| formula | space group | system | experimental value | functional | calculated band-gap energy [eV] |
|---|---|---|---|---|---|
| Ag3Sn2Ge3P6 | I-43m | - | - | hybrid DFT (HSE06) | 0.50 |
| orthorhombic Ag3SnCl8 | C222, #21 | - | - | hybrid DFT (HSE06) | 0.00 |
| trigonal CaBiAsO6 | P312, #149 | - | - | hybrid DFT (HSE06) | 3.26 |
| monoclinic TaNbO4 | C2/m, #12 | - | - | hybrid DFT (HSE06) | 0.83 |
| hexagonal Y3CuAl3Sn2 | P-62m, #189 | - | - | HSE12s | 0.00 |
| trigonal Zn3In2S6 | P3m1, #156 | - | band gap = 2.8 eV (optical absorption) | DFT (PBEsol) | 0.11 |
| triclinic Pb2Hg4Se3S3 | P1, #1 | biaxial ε∥ = +2%, (001) plane | - | DFT (PBEsol) | 1.19 |
| tetragonal AgPbSeF | P4/nmm, #129 | biaxial ε∥ = -1.5%, (001) plane | - | hybrid DFT (HSE06) | 2.02 |
| rhombohedral Ra4YMn3O12 | R-3m, #166 | - | - | r2SCAN+U | 0.00 |
| trigonal NaMg3Pt2Ga2 | P3m1, #156 | - | - | DFT (r2SCAN) | 0.00 |
| monoclinic Na3USn2S6 | C2/m, #12 | - | - | hybrid DFT (HSE06) | 1.58 |
| Na2Te | Fm-3m | - | - | hybrid DFT (HSE06) | 2.93 |